[r2SCAN meta-GGA] La3Ir2Ga3 (Cmcm): imaginary part of the interband dielectric function at 3 eV = 13, imaginary part of the interband dielectric function at 5 eV = 7.3
[r2SCAN meta-GGA] monoclinic Ba2MgB2S6 (C2/m): B0 = 45 GPa
[r2SCAN meta-GGA] orthorhombic Sr2LaTaN4 (Pmn2_1): nearest-neighbour bond length d(Ta–N) = 1.93 Å, nearest-neighbour bond length d(La–N) = 2.30 Å, nearest-neighbour bond length d(Sr–N) = 2.43 Å
[r2SCAN+rVV10] tetragonal HfNi2Si2 (I4/mmm), under an applied pressure of 10 GPa: N(E) within ~0.2 eV of EF = 0.493 states/eV per atom
[r2SCAN+rVV10] trigonal HgInSI (P3m1): mean atomic volume = 30.7 Å3/atom
[HSE06 hybrid DFT] monoclinic CsKCd2SPo2 (Cm): a-axis lattice constant = 14.94 Å, b lattice parameter = 4.719 Å, unit-cell edge length c = 8.867 Å, crystallographic density Dx = 5.296 g cm⁻³, mean nearest-neighbour (NN) spacing = 2.866 Å, cell angle beta (conventional cell) = 121.8 deg
[GW (G0W0@r2SCAN)] monoclinic ordered Cs0.2Rb0.2Li0.6Br (Cm): calculated band-gap energy = 6.93 eV
[HSE06 hybrid DFT] Pb2TiNbO6 (P4/mmm): mean atomic volume = 12.7 Å3/atom
[r2SCAN meta-GGA] rhombohedral MnCN2 (manganese(II) carbodiimide) (R-3m), point defect O_N, 1/16 substitution (remark: doubtful): net magnetic moment of the simulation cell (spin only) = 0.015 μ_B, highest spin magnetic moment among all atomic sites = 4.308 μ_B
[r2SCAN meta-GGA] monoclinic Zn2Al2S5 (P2_1): electron m* (∥ b) = 0.28 m₀, electron m* at 8° relative to the a axis = 0.31 m₀, electron effective mass along a direction 8° from the reciprocal axis c* = 0.33 m₀
[r2SCAN+rVV10] tetragonal Sr4SnSe5 (I4): effective hole mass parallel to the ab plane = 8.3 m₀, hole effective mass along c = 0.20 m₀
[GGA-PBEsol] K3NaAg2SbBi (Imm2): effective mass of electrons = 0.24 m₀
[PBEsol+DMFT] Zr2VMnGe2 (P-4m2): largest screened d-shell local moment in the paramagnetic phase = 1.908 μ_B, max. d-shell μ_inst = 2.679 μ_B
[r2SCAN+rVV10] ZrTaO4 (P21/c), (10-1) surface: surface energy σ = 1.25 J/m^2
[HSE06+SOC] cubic Sr2AlSbO6 (Fm-3m), valence-band holes: thermoelectric power (TEP) at 900 K with doping of 1e+18 per cubic centimetre = 827 μV/K, thermoelectric power (TEP) at 900 K with doping of 1e+19 per cubic centimetre = 628 μV/K, thermoelectric power (TEP) at 900 K with doping of 1e+20 per cubic centimetre = 430 μV/K, thermoelectric power (TEP) at 900 K with doping of 1e+21 per cubic centimetre = 234 μV/K
[r2SCAN meta-GGA] tetragonal CuBS2(103) (I-42d), terminated by half a layer of S, with Cu beneath, from the bulk band edges: valence band maximum below the vacuum level = 5.83 eV
[RPA@PBEsol] MnCo2Ge (Fm-3m) (remark: doubtful: it includes the strain energy of another functional's geometry): E_form = -0.24 eV per atom [experiment: formation enthalpy -126.4 kJ/mol, or -0.3275 eV/atom (powder, 298 K, high-temperature direct synthesis calorimetry)]
[r2SCAN meta-GGA] tetragonal Ca4LaTe5 (I4/m): mean atomic volume = 32.7 Å3/atom
[HSE06+D3] bcc sulphur hexafluoride (Im-3m) (remark: doubtful: the pseudopotential, basis or grid may have caused an error): crystallographic density Dx = 2.528 g cm⁻³ [experiment: SF6 (phase not stated): density 2.863 g/cm³ (77.95 K)]
[r2SCAN+U] monoclinic Ca2TaMoO6 (P2_1/c), at a temperature of 300 K: lattice thermal conductivity κL = 6.5 W/(m K), lattice thermal conductivity without isotope scattering = 6.5 W/(m K), lattice thermal conductivity at a grain size of 100 nm = 4.4 W/(m K), lattice component of thermal diffusivity = 2.4 mm²/s, constant-volume volumetric heat capacity ρc_v = 2.66 MJ/(m³ K), anharmonic phonon line width in % of frequency (heat-capacity-weighted average) = 1.9
[r2SCAN+rVV10] bcc W(110)/C-type Pr2O3(110) (remark: this method failed a lab check: work of separation): work of separation = 1.58 J/m^2
[r2SCAN with HSE06 band edges] trigonal ScAlTeO6 (P-31c), point defect v_Te, under the most favorable growth conditions for the defect (remark: further charges may be stable): midgap formation energy = 9.86 eV
[GGA-PBEsol] cubic GaSe (gallium(II) selenide) (Fm-3m): mean atomic volume = 20.0 Å3/atom [experiment: GaSe (P63/mmc): volume 24.13 Å³/atom (diffraction)]
[MACE-MPA-0 (machine-learned potential)] tetragonal Co4Fe2PtNi3 (P4mm) (remark: doubtful: it relaxed to a cell whose proportions differ from the given one's by over 8%): C11 = 233.6 GPa, C12 = 172.4 GPa, C13 = 198.4 GPa, C33 = 194.0 GPa, C44 = 139.4 GPa
[HISS] rhombohedral Li2CaAg2As2(10-11) (R-3m), t_film = 11.2 Å: surface electron affinity (EA) = 2.98 eV
[r2SCAN meta-GGA] Zr2TiN (P63/mmc), (0001) surface, slab: large: energy of fluorine adsorption with the regularized-restored SCAN (r²SCAN) functional = -3.131 eV
[WC] delafossite CuInO2 (R-3m): minimum optical phonon frequency ω_min at the Γ point (imaginary modes negative) = 116.8 cm^-1
[r2SCAN meta-GGA] Hf1.25Ti3.75Si4 (P4_12_12), randomly mixed alloy: mean atomic volume = 15.8 Å3/atom
[r2SCAN meta-GGA] TlBiP2S6 (P21): E_hull = 0.0 meV per atom, cohesive energy per atom = 3.32 eV per atom, crystallographic density Dx = 4.44 g cm⁻³, formation enthalpy with spin-orbit coupling = -0.383 eV per atom
[r2SCAN meta-GGA] tetragonal YCu2Si2 (I4/mmm): average Bader volume of Y = 14.8 Å^3, average Bader volume of Cu = 14.0 Å^3, average Bader volume of Si = 17.5 Å^3
[r2SCAN meta-GGA] chalcopyrite AGS, point defect Te_Ga, 1/8 substitution: calculated widest band gap in the vicinity of the Fermi level = 0.557 eV, calculated energy separation between the highest filled and lowest empty states = 0.238 eV [experiment: undoped AgGaS2 (I-42d): band gap 2.7 eV (300 K, thermal gap)]
[r2SCAN meta-GGA] ZrZnPN (R-3m): average Bader volume of Zr = 12.0 Å^3, average Bader volume of Zn = 12.3 Å^3, average Bader volume of P = 22.2 Å^3, average Bader volume of N = 14.0 Å^3